Calculated properties

At the DFT-r2SCAN level, Sn4Mg7La3 (#12) shows a convex hull distance ΔE_hull of 12 meV per atom, an atomization energy per atom of 3.15 eV per atom, a DOS at the Fermi level of 0.29 per eV per atom, a bare Sommerfeld coefficient of 9.7 mJ/(mol K²), a crystal density of 4.80 g/cm³ and a formation energy per atom including spin-orbit coupling of -0.519 eV per atom.
According to DFT-r2SCAN, SrCo2Zn3 (P6/mmm) has a convex hull distance ΔE_hull of 166 meV per atom, an atomization energy per atom of 2.61 eV per atom, a DOS at the Fermi level of 0.33 per eV per atom, a bare Sommerfeld coefficient of 4.68 mJ/(mol K²) and a crystal density of 6.49 g/cm³.
According to DFT-r2SCAN, RuMo5Nb6 (#71) has a convex hull distance ΔE_hull of 0.0 meV per atom, an atomization energy per atom of 6.28 eV per atom, a DOS at the Fermi level of 0.55 per eV per atom, a bare Sommerfeld coefficient of 15.6 mJ/(mol K²) and a crystal density of 9.53 g/cm³.
At the DFT-r2SCAN level, Sn3AgMg4Ba2 (#115) shows a convex hull distance ΔE_hull of 52 meV per atom, an atomization energy per atom of 2.85 eV per atom, a DOS at the Fermi level of 0.39 per eV per atom, a bare Sommerfeld coefficient of 9.1 mJ/(mol K²), a crystal density of 4.84 g/cm³ and a formation energy per atom including spin-orbit coupling of -0.491 eV per atom.
At the DFT-r2SCAN level, CePdIn4 (Cmcm) shows a convex hull distance ΔE_hull of 0.0 meV per atom, an atomization energy per atom of 3.54 eV per atom, a DOS at the Fermi level of 0.36 per eV per atom, a bare Sommerfeld coefficient of 5.10 mJ/(mol K²) and a crystal density of 8.21 g/cm³.
At the DFT-r2SCAN level, In2Cd2PdNiLi2 (#115) shows a convex hull distance ΔE_hull of 14 meV per atom, an atomization energy per atom of 2.71 eV per atom, a DOS at the Fermi level of 0.32 per eV per atom, a bare Sommerfeld coefficient of 6.08 mJ/(mol K²) and a crystal density of 7.96 g/cm³.
According to r2SCAN+rVV10, PaCeRb2Se4 (#10) has a convex hull distance ΔE_hull of 25 meV per atom, an atomization energy per atom of 4.73 eV per atom, a DOS at the Fermi level of 0.39 per eV per atom, a bare Sommerfeld coefficient of 7.36 mJ/(mol K²), a crystal density of 5.54 g/cm³ and a formation energy per atom including spin-orbit coupling of -1.761 eV per atom.
At the DFT-r2SCAN level, RuNbTi2 (#123) shows a convex hull distance ΔE_hull of 37 meV per atom, an atomization energy per atom of 5.92 eV per atom, a DOS at the Fermi level of 0.82 per eV per atom, a bare Sommerfeld coefficient of 7.76 mJ/(mol K²) and a crystal density of 7.54 g/cm³.
At the PBEsol+DMFT level, FeMn3Ti2 (#166) (using the Sc2Mn3Fe cell parameters) shows a Sommerfeld constant of 53.508 mJ/(mol K²).
According to DFT-r2SCAN, GaAu2MgSr (#119) has a convex hull distance ΔE_hull of 22 meV per atom, an atomization energy per atom of 3.30 eV per atom, a DOS at the Fermi level of 0.50 per eV per atom, a bare Sommerfeld coefficient of 5.95 mJ/(mol K²), a crystal density of 8.52 g/cm³ and a formation energy per atom including spin-orbit coupling of -0.673 eV per atom.
According to PBEsol+DMFT, Co3W (#59) has a Sommerfeld constant of 24.316 mJ/(mol K²).
According to r2SCAN+U, perovskite VTbO3 (#62) has a lattice vibrational entropy at 50 K of 6.0 J/(mol K), a lattice vibrational entropy at 100 K of 22.0 J/(mol K), a lattice vibrational entropy at 200 K of 60.5 J/(mol K), a lattice vibrational entropy at 298 K of 95.0 J/(mol K), a lattice vibrational entropy at 600 K of 170.0 J/(mol K) and a lattice vibrational entropy at 1000 K of 231.0 J/(mol K).
At the r2SCAN+rVV10 level, Cs3Rb2O8 (#12) shows a convex hull distance ΔE_hull of 45 meV per atom, an atomization energy per atom of 3.09 eV per atom, a DOS at the Fermi level of 0.57 per eV per atom, a bare Sommerfeld coefficient of 17.4 mJ/(mol K²) and a crystal density of 3.79 g/cm³.
At the DFT-r2SCAN level, Tl-2201 (CuBa2Tl2O6) (#139) shows a convex hull distance ΔE_hull of 0.0 meV per atom, an atomization energy per atom of 4.25 eV per atom, a DOS at the Fermi level of 0.06 per eV per atom, a bare Sommerfeld coefficient of 1.6 mJ/(mol K²), a crystal density of 7.95 g/cm³ and a formation energy per atom including spin-orbit coupling of -1.585 eV per atom. In the lab, it shows a density of 8.06 g/cm³.
According to DFT-r2SCAN, RuMg3Y4 (#123) has a convex hull distance ΔE_hull of 21 meV per atom, an atomization energy per atom of 3.67 eV per atom, a DOS at the Fermi level of 0.72 per eV per atom, a bare Sommerfeld coefficient of 13.60 mJ/(mol K²) and a crystal density of 4.28 g/cm³.
At the r2SCAN+rVV10, harmonic, at constant volume level, InAlBi2 (I-42d) shows a harmonic heat capacity at 298 K by r2SCAN of 95.2 J/(mol K).
At the DFT-r2SCAN level, Mo2NiP3 (C2/m) shows a convex hull distance ΔE_hull of 74 meV per atom, an atomization energy per atom of 4.93 eV per atom, a DOS at the Fermi level of 0.46 per eV per atom, a bare Sommerfeld coefficient of 6.48 mJ/(mol K²) and a crystal density of 6.79 g/cm³.
At the PBEsol+DMFT level, Pt4Pd2Y2Si (#12) shows a Sommerfeld constant of 6.552 mJ/(mol K²).
At the DFT-r2SCAN level, FeMnW (#166) shows a convex hull distance ΔE_hull of 142 meV per atom, an atomization energy per atom of 5.15 eV per atom, a DOS at the Fermi level of 0.77 per eV per atom, a bare Sommerfeld coefficient of 5.43 mJ/(mol K²), a crystal density of 12.83 g/cm³ and a formation energy per atom including spin-orbit coupling of 0.149 eV per atom.
At the r2SCAN+Gutzwiller level, orthorhombic perovskite VCaO3 shows a m*/m_band (Gutzwiller approximation) of 1.13, a T-linear electronic heat capacity coefficient per formula unit within the Gutzwiller approximation (GA) of 6.2 mJ/(mol K²) and an RMS local magnetic moment along one axis on the most magnetic site (Gutzwiller approximation) of 1.52 μB. In experiments on VCaO3 (Pnma), the Sommerfeld coefficient is 9.25 mJ/(mol K²) (below 20 K, by heat-pulse calorimetry, on a polycrystal).
At the DFT-r2SCAN level, Zn9PdRh2 (#123) shows a convex hull distance ΔE_hull of 24 meV per atom, an atomization energy per atom of 2.71 eV per atom, a DOS at the Fermi level of 0.35 per eV per atom, a bare Sommerfeld coefficient of 9.8 mJ/(mol K²) and a crystal density of 9.17 g/cm³.
At the DFT-r2SCAN level, NiSbAs (#10) shows a convex hull distance ΔE_hull of 61 meV per atom, an atomization energy per atom of 3.53 eV per atom, a DOS at the Fermi level of 0.39 per eV per atom, a bare Sommerfeld coefficient of 2.73 mJ/(mol K²), a crystal density of 7.55 g/cm³ and a formation energy per atom including spin-orbit coupling of -0.175 eV per atom.
According to r2SCAN+rVV10, AgCrTe4 (P2/m) has a convex hull distance ΔE_hull of 32 meV per atom, an atomization energy per atom of 3.01 eV per atom, a DOS at the Fermi level of 0.29 per eV per atom, a bare Sommerfeld coefficient of 4.14 mJ/(mol K²), a crystal density of 6.72 g/cm³ and a formation energy per atom including spin-orbit coupling of -0.189 eV per atom.
According to DFT-r2SCAN, CuPd4Se8 (F-43m) has a convex hull distance ΔE_hull of 18 meV per atom, an atomization energy per atom of 3.42 eV per atom, a DOS at the Fermi level of 0.39 per eV per atom, a bare Sommerfeld coefficient of 12.0 mJ/(mol K²) and a crystal density of 6.59 g/cm³.
At the PBEsol+DMFT level, NiRh2LaB (#123) shows a Sommerfeld constant of 1.420 mJ/(mol K²).
At the DFT-r2SCAN level, SrBa2TeO6 (#148) shows a ρ(300 K) of 6.04 g/cm³, a bulk modulus without zero-point or thermal effects of 109 GPa, an inverse compressibility at 0 K of 106 GPa, an inverse compressibility at 300 K of 104 GPa, a Cp at 300 K of 206 J/(mol K) and a specific heat capacity at 300 K of 0.352 kJ/(kg K).
At the DFT-r2SCAN level, Au2Co4Si7 (#12) shows a convex hull distance ΔE_hull of 72 meV per atom, an atomization energy per atom of 4.77 eV per atom, a DOS at the Fermi level of 0.45 per eV per atom, a bare Sommerfeld coefficient of 13.7 mJ/(mol K²), a crystal density of 7.80 g/cm³ and a formation energy per atom including spin-orbit coupling of -0.286 eV per atom.
At the r2SCAN+U level, WMn3O6 (#148) shows a volume V at T = 300 K of 12.12 Å^3/atom, a ρ(300 K) of 6.09 g/cm³, a bulk modulus without zero-point or thermal effects of 136 GPa, an inverse compressibility at 0 K of 132 GPa, an inverse compressibility at 300 K of 128 GPa and a Cp at 300 K of 204 J/(mol K). In the lab, WMn3O6 (R-3) shows a volume of 11.96 Å³/atom (diffraction).
According to a learned potential, harmonic, on a structure that the potential relaxed and DFT didn't, In9Co2Sr (#191) (element: Sr) has a MLIP ratio of the top to the bottom of the first phonon gap (1 if gapless) of 1.08, a zero-point vibrational energy (ZPVE) from a machine-learning interatomic potential of 21.8 meV per atom, a vibrational contribution to the entropy at T = 298 K (ML potential) of 516 J/(mol K), a centroid of the Sr partial VDOS from a machine-learned force field (MLFF) of 59 1/cm and a one-dimensional root-mean-square displacement of strontium at 298 K (MLIP) of 0.184 angstrom.
According to DFT-r2SCAN, Hf2Ag3F14 (#2) has a lattice vibrational entropy at 50 K of 66 J/(mol K), a lattice vibrational entropy at 100 K of 186 J/(mol K), a lattice vibrational entropy at 200 K of 390 J/(mol K), a lattice vibrational entropy at 298 K of 543 J/(mol K), a lattice vibrational entropy at 600 K of 847 J/(mol K) and a lattice vibrational entropy at 1000 K of 1083 J/(mol K).
At the DFT-r2SCAN level, NpMnCuS4 (#74) shows a convex hull distance ΔE_hull of 70 meV per atom, an atomization energy per atom of 4.49 eV per atom, a DOS at the Fermi level of 0.27 per eV per atom, a bare Sommerfeld coefficient of 4.55 mJ/(mol K²), a crystal density of 5.58 g/cm³ and a formation energy per atom including spin-orbit coupling of -1.159 eV per atom.
At the DFT-r2SCAN level, PdRh2Sc6 (#69) shows a convex hull distance ΔE_hull of 72 meV per atom, an atomization energy per atom of 4.99 eV per atom, a DOS at the Fermi level of 0.55 per eV per atom, a bare Sommerfeld coefficient of 11.70 mJ/(mol K²) and a crystal density of 5.49 g/cm³.